| formula | space group | system | theory | remark | result | experiment |
|---|---|---|---|---|---|---|
| Ca<sub>3</sub>MnBr<sub>2</sub>Cl<sub>6</sub> | C2/m | - | r2SCAN+U+rVV10 | - | net magnetic moment μ 0.42 μB/atom | - |
| Y<sub>4</sub>N<sub>3</sub>S | P6<sub>3</sub>/mmc | - | r2SCAN meta-GGA | - | ε<sub>2</sub>^inter(0.5 eV) 1.2; ε<sub>2</sub>^inter(0.75 eV) 22; ε<sub>2</sub>^inter(1 eV) 22; ε<sub>2</sub>^inter(1.25 eV) 7.6; ε<sub>2</sub>^inter(1.5 eV) 2.7; ε<sub>2</sub>^inter(2 eV) 0.68 | - |
| alpha-PdSn<sub>2</sub> | - | - | MS2 | - | E<sub>f</sub> -0.42 eV atom⁻¹ | formation enthalpy = -150 kJ/mol (at 300 K, by direct drop calorimetry) |
| Y<sub>6</sub>Ru<sub>2</sub>Ag intermetallic | Immm | - | r2SCAN meta-GGA | - | 4d-projected electron count per Y site in the occupied bands 2.0; occupied Y 4d band centre relative to E<sub>F</sub> -1.56 eV; 4d-projected electron count per Ru site in the occupied bands 7.6; occupied Ru 4d band centre relative to E<sub>F</sub> -2.04 eV; 4d-projected electron count per Ag site in the occupied bands 9.7; occupied Ag 4d band centre relative to E<sub>F</sub> -4.99 eV | - |
| LiGeSbSe<sub>3</sub> | P3m1 | - | MPB, on r2SCAN+rVV10 with the gap of HSE06 | - | minimum center-to-center spacing of two waveguides at a wavelength of 1550 nm 696 nm | - |
| Ba2PdAu3Al4 | P-4m2 | - | r2SCAN meta-GGA | - | reflectance at 450 nm 58 %; reflectance at 550 nm 64 %; reflectance at 633 nm 67 %; reflectance at 650 nm 67 % | - |
| radium titanium oxide (RaTi<sub>6</sub>O<sub>13</sub>) | P-1 | - | r2SCANh | without LO-TO splitting | top zone-centre optical mode 866 1/cm | - |
| Ti4Ta2Ge3C3 | C2/c | - | r2SCAN meta-GGA | - | 3d-projected electron count per Ti site in the occupied bands 2.9; occupied Ti 3d band centre relative to E<sub>F</sub> -2.83 eV; 5d-projected electron count per Ta site in the occupied bands 3.9; 4s-projected electron count per Ge site in the occupied bands 1.4; occupied Ge 4s band centre relative to E<sub>F</sub> -9.05 eV; 4p-projected electron count per Ge site in the occupied bands 2.9 | - |
| Sc<sub>6</sub>As<sub>3</sub>SeS<sub>2</sub> | C2/m | - | r2SCAN meta-GGA | - | reflectance at 450 nm 32 %; reflectance at 550 nm 28 %; reflectance at 633 nm 25 %; reflectance at 650 nm 24 % | - |
| TiAu<sub>4</sub> intermetallic | I4/m | ε_[100] = +1.5%, uniaxial | r2SCAN meta-GGA | - | atomic volume 17.0 A^3/atom | - |
| yttrium indium telluride (Y<sub>2</sub>InTe<sub>4</sub>) | Fd-3m | - | r2SCAN+rVV10 | - | reflectance at 450 nm 40 %; reflectance at 550 nm 32 %; reflectance at 633 nm 27 %; reflectance at 650 nm 26 % | - |
| Sc<sub>2</sub>Zn<sub>16</sub>Ga intermetallic | R3m | - | r2SCAN meta-GGA | - | E<sub>f</sub> -0.21 eV atom⁻¹ | - |
| BaYbPBr | R3m | - | r2SCAN+rVV10 | - | EFG V<sub>zz</sub> (Ba) -1.82 ×10²¹ V/m²; EFG asymmetry (Ba) 0.00; Ba quadrupolar coupling constant C<sub>Q</sub> (absolute value) 10.4 MHz; maximum barium nuclear quadrupole resonance (NQR) frequency 5.20 MHz; EFG V<sub>zz</sub> (P) 1.08 ×10²¹ V/m²; EFG asymmetry (P) 0.00 | - |
| La<sub>6</sub>Ir<sub>3</sub>Sn intermetallic | P2<sub>1</sub>/m | - | r2SCAN meta-GGA | - | bulk modulus B 58 GPa | - |
| scandium gold oxide (Sc<sub>4</sub>Au<sub>2</sub>O) | I4/mmm | - | r2SCAN meta-GGA | - | lightness in the CIE L*a*b* color space 74; color coordinate a* -5; CIELAB yellow-blue coordinate b* -2; CIE 1976 a,b chroma 6 | - |
| silver boride (Ag<sub>3</sub>B<sub>2</sub>) | P-3 | - | r2SCAN meta-GGA | - | E<sub>f</sub> 0.14 eV atom⁻¹ | - |
| BaEu(OH)2Cl2 | P3m1 | - | r2SCAN meta-GGA | - | effective mass of electrons 0.44 mₑ | - |
| gold bismuth selenide (AuBi<sub>2</sub>Se) | R-3m | - | r2SCAN+rVV10 | - | N(E<sub>F</sub>) with SOC 0.54 per eV per atom | - |
| beta-Ga<sub>2</sub>O<sub>3</sub> | C2/m | C-Cl pair (CO–ClO) | HSE06 hybrid DFT | - | (1+/1-) thermodynamic transition level above the valence band edge 3.22 eV; (1+/1-) thermodynamic transition level below the conduction band edge 0.96 eV | - |
| MnFe<sub>4</sub>Pt<sub>3</sub> intermetallic | Pm | +2% isotropic strain within the (001) plane | BLYP | - | density of states within about 0.4 eV of the Fermi energy 0.992 states/eV per atom; maximum local spin moment 2.844 μ_B | - |
| iron copper gold phosphide (Fe<sub>2</sub>CuAuP<sub>2</sub>) | P2<sub>1</sub>/m | - | r2SCAN+rVV10 | - | net magnetic moment μ 0.04 μB/atom | - |
| (010)-oriented orthorhombic LaTaO<sub>4</sub> surface | - | O-terminated, with La beneath | r2SCAN meta-GGA | - | vertical relaxation of surface oxygen (negative towards the centre of the slab) -0.11 Å | - |
| SiO2 | P21/c | -1.5% biaxial strain in the (100) plane | r2SCAN meta-GGA | - | lattice parameter a 8.561 Å; b lattice parameter 4.925 Å; length of lattice vector c 9.878 Å; theoretical density 2.318 g/cm^3; mean nearest-neighbor separation 1.610 Å; shortest O–neighbor distance in the first coordination shell 1.609 Å | unstrained SiO2 (amorphous, fused quartz glass): density = 2.2 g/cm³ (293 K) |
| FePtNi<sub>10</sub> intermetallic | C2/m | ε_[010] = -1.6%, uniaxial | SevenNet-0 (machine-learned potential) | - | lowest optical phonon frequency at Γ (imaginary shown as negative) 89.07 1/cm | - |